Experimental results

Q: What unit-cell volume has been measured for K2PtC4N4 (Pccn, 44 atoms per cell, diffraction)?
A: 875 Å³.

Q: What unit-cell volume has been measured for C4H11AuBIN2 (P-1, Z = 2, 120 K, diffraction)?
A: 479 Å³.

Task: give the experimental result for Cs2NaCrF6 (Cs2NaCrF6 type, R-3m, hexagonal axes, Z = 6).
Answer: unit-cell volume 1020 Å³

Task: give the experimental result for Hg3O2SO4 (P3121, 30 atoms per cell, X-ray diffraction).
Answer: unit-cell volume 427 Å³

Task: give the experimental result for Ir (fcc, Fm-3m, 4 atoms per cell).
Answer: unit-cell volume 57 Å³

Q: What unit-cell volume has been measured for Zr2Ni2In (P42/mnm, Z = 4, single crystal, single-crystal X-ray diffraction)?
A: 339 Å³.

Q: What unit-cell volume has been measured for AgBiP2Se6 (R-3, hexagonal axes, 60 atoms per cell, 293 K, diffraction)?
A: 1520 Å³.

Task: give the experimental result for Mg6Si7Ni16 (Fm-3m, Z = 4, powder X-ray diffraction).
Answer: unit-cell volume 1450 Å³

Q: What unit-cell volume has been measured for RbPrS2 (R-3m, hexagonal axes, 12 atoms per cell)?
A: 353 Å³.

Q: What unit-cell volume has been measured for Lu6Fe23 (Th6Mn23 type, Fm-3m, 116 atoms per cell)?
A: 1710 Å³.

Task: give the experimental result for Tl (P63/mmc, 2 atoms per cell, 297 K, diffraction).
Answer: unit-cell volume 57 Å³

Task: give the experimental result for UNb3O10 (Fddd, 112 atoms per cell, diffraction).
Answer: unit-cell volume 1500 Å³